r2SCAN+rVV10 run on monoclinic KPuSn2Br8 [P2/m] finished: electron density-of-states effective mass = 7.4 m_0, effective density of states for electrons at room temperature = 5e+20 cm^-3, splitting between the lowest CB and the next like-spin CB = 0.00 eV, energy separation to the opposite-spin conduction band minimum = 1.21 eV, DOS effective mass m*_DOS (holes) = 16 m_0, VB effective density of states at room temperature = 1.5e+21 cm^-3
r2SCAN+rVV10 shifted to the HSE06 gap run on orthorhombic Cs2PtP2 [Cmcm] finished: real part of the refractive index for E ∥ a at 589 nm = 2.84, refractive index for 589 nm light polarised parallel to the b-axis = 3.43, RI at 589 nm (along c) = 4.20
DFT (r2SCAN) run on orthorhombic VNiP [Pnma] finished: average volume per atom = 11.7 A^3/atom
DFT (PBEsol) run on tetragonal La6FeCoSn2 [I4mm], uniaxial strain ε = -1% along [100] finished: c lattice constant = 10.41 angstrom, calculated density = 7.083 g/cm³, mean nearest-neighbor separation = 2.782 angstrom, minimum first-shell distance around Co = 2.598 angstrom, maximum distance from Co to its first-shell neighbors = 2.618 angstrom, average lateral strain = 0.283 %
r2SCAN+SOC run on TaCoGe [Pnma] (remark: The undoped crystal's own electrons and holes change the coefficient by 10 μV/K or more up to 10²¹ per cm³ at 300 K, up to 10²¹ at 600 K and up to 10²¹ at 900 K, and the second set's often at heavier doping and lower temperature too. Those values, of which some even have their sign reversed, hang on the overlap, and on giving electrons and holes the same relaxation time. HSE06 gives these bands no gap) finished: ni at room temperature = 4.7e+20 cm^-3, ni at 600 K = 7.3e+20 cm^-3, ni at 900 K = 1.2e+21 cm^-3
DFT (r2SCAN) run on orthorhombic Y4PtS2 [Cmcm] finished: net magnetic moment μ = 0.06 Bohr magnetons per atom
r2SCAN+rVV10 shifted to the HSE06 gap run on rhombohedral CuAlP2S6 [R3] finished: energy at which direct absorption first reaches 1 per micrometre = 3.39 eV, calculated absorption onset relative to the band gap = 0.15 eV, energy at which direct absorption first reaches 10 per micrometre = 3.87 eV, direct optical absorption coefficient α at λ = 589 nm = 0.00 per μm, theoretical maximum power conversion efficiency of a 0.5 μm thick solar cell from direct absorption = 1.6 %
DFT (r2SCAN) run on cubic ordered Ba0.25Ca0.75F2 [Pm-3m] finished: CBM effective mass = 0.61 m_0
r2SCANh run on monoclinic ordered In0.25Ga0.75N [Cm] finished: calculated electronic band gap = 2.11 eV; vs experiment: In0.25Ga0.75N (alloy, wurtzite, P63mc): band gap = 2.71 eV (film, spectroscopic ellipsometry)
hybrid DFT (HSE06) run on EuZrF7 [P21] finished: calculated electronic band gap = 5.11 eV
r2SCAN+rVV10 run on Ba2TmInSe5 [Cmc21], (100) surface, ending in half a plane of Ba2TmInSe5 over Ba2TmInSe5, from the bulk band edges (remark: 4f levels left out) finished: surface electron affinity (EA) = 3.40 eV
a dielectric-dependent hybrid+SOC run on β-Ga2O3–β-AlGaO3 heterointerface, pseudomorphic on β-Al0.25Ga1.75O3(010) (remark: this method failed a lab check: barrier for holes) finished: ΔEv (β-Ga2O3 relative to β-AlGaO3) = 0.00822 eV
DFT (r2SCAN) run on tetragonal Sr2Au3In4Ga [P-4m2] finished: plasma energy = 5.16 eV, root-mean-square Fermi velocity = 7.87 ×10⁵ m/s, figure of merit ρ0λ = 15.1 ×10⁻¹⁶ Ω m², min. plasma freq. = 3.90 eV, maximum plasma energy ħω_p = 5.68 eV, ρλ product along the best axis = 12.2 ×10⁻¹⁶ Ω m²
DFT (LDA) run on rhombohedral ordered SrSe0.5Te0.5 [R-3m], at the lattice parameters of Ca2SeTe finished: calculated direct band gap = 1.773 eV
r2SCAN+rVV10 run on triclinic CaGa2Ge2O8 [P-1] finished: shear modulus G = 29 GPa, elastic modulus (E) = 76 GPa
r2SCAN+rVV10 run on (H3O)Ag(HSO4)2 [P21/c] finished: calculated electronic band gap = 4.05 eV
hybrid DFT (HSE06) run on Ti4CTe5 [C2/m] finished: calculated electronic band gap = 0.00 eV
r2SCAN+rVV10 run on Cs2NaNpCl6 [I4/m] finished: energy above the hull (EAH) = 3 meV per atom, cohesive energy per atom = 3.96 eV per atom, calculated density = 3.88 g/cm³, formation energy with SOC = -2.385 eV per atom; vs experiment: Cs2NaNpCl6 (Fm-3m): formation enthalpy = -2217.2 kJ/mol (298.15 K)
Stillinger-Weber (force field) run on tetragonal ordered CdS0.5Te0.5 [P-4m2], +3.6% [100] uniaxial strain, lateral dimensions fixed finished: energy difference ΔE with respect to the unstrained lattice = 9.406 meV per atom, uniaxial stress (tension positive) = 2.873 GPa
r2SCAN+rVV10 run on cubic Ni3Si(110)/cubic Lu2O3(110) junction (remark: this method failed a lab check: work of separation) finished: interfacial work of separation = 2.48 J/m2
PET-MAD-S 1.6 (machine-learned potential) run on monoclinic HgZn4SeTe4 [Cm] (remark: without LO-TO splitting) finished: highest-frequency Γ mode without LO–TO splitting = 205 cm⁻¹
PET-MAD-S 1.6 (machine-learned potential) run on hexagonal Ge3C [P6_3mc] finished: polycrystalline shear modulus in the Voigt-Reuss-Hill approximation = 59.34 GPa, Hill-averaged Young's modulus = 147.5 GPa, C11 = 165.7 GPa, C12 = 50.10 GPa, C13 = 50.63 GPa, C33 = 235.1 GPa
hybrid DFT (HSE06) run on 2H-WS2 [P63/mmc], Nb on W's site next to a vacancy of W finished: total magnetisation (charge state -1) = 0 μB, total magnetisation (charge state -2) = 1 μB
DFT (r2SCAN) run on cubic ordered Mg0.25Cd0.75Te [P-43m], Te 3d photoelectron line, reference: NiTe2, in space group 164 finished: binding energy relative to the valence band maximum = 571.86 eV, XPS chemical shift = -0.76 eV, initial-state contribution to the core-level shift = -1.79 eV, final-state contribution to the core-level shift = 1.03 eV
r2SCAN+rVV10 run on Cs2TlVSe4 [I-42m] finished: E(VB) − E(VB−1) = 0.08 eV
DFT (PBEsol) run on tetragonal CuAlI4 [I-4] finished: static dielectric constant κ = 5.8
DFT (r2SCAN) run on Ba2Ti6O11N2 [C2/m] finished: electric field gradient Vzz at Ba = 15.7 ×10²¹ V/m², barium electric field gradient (EFG) asymmetry parameter = 0.50, Ba NQCC (absolute value) = 89.7 MHz, highest pure quadrupole resonance frequency of barium = 46.7 MHz, electric field gradient Vzz at N = 1.21 ×10²¹ V/m², nitrogen electric field gradient (EFG) asymmetry parameter = 0.81
vdW-DF run on rhombohedral MoV2S6 [R-3] finished: wavenumber of the lowest-lying optical phonon at the Brillouin zone centre (negative if imaginary) = -55.36 cm⁻¹
r2SCAN+rVV10 run on tetragonal YTi2Pd9 [P4/mmm], copper atom occupying a palladium lattice site (Cu_Pd) (site 4 of 4), 1 out of 18 finished: substitutional energy = 0.77 eV
DFT (r2SCAN) run on tetragonal Ti3Pd5 [P4/mmm] finished: shear modulus G = 48 GPa, elastic modulus (E) = 133 GPa
GFN1-xTB (tight binding) run on monoclinic Ti3SiO8 [P2/m] finished: calculated widest gap in the density of states around EF = 1.433 eV, calculated occupied-unoccupied gap = 1.433 eV
CHGNet 0.3.0 (machine-learned potential) run on hexagonal ZrP2 [P6/mmm] finished: wavenumber of the lowest-lying optical phonon at the Brillouin zone centre (negative if imaginary) = -213.7 cm⁻¹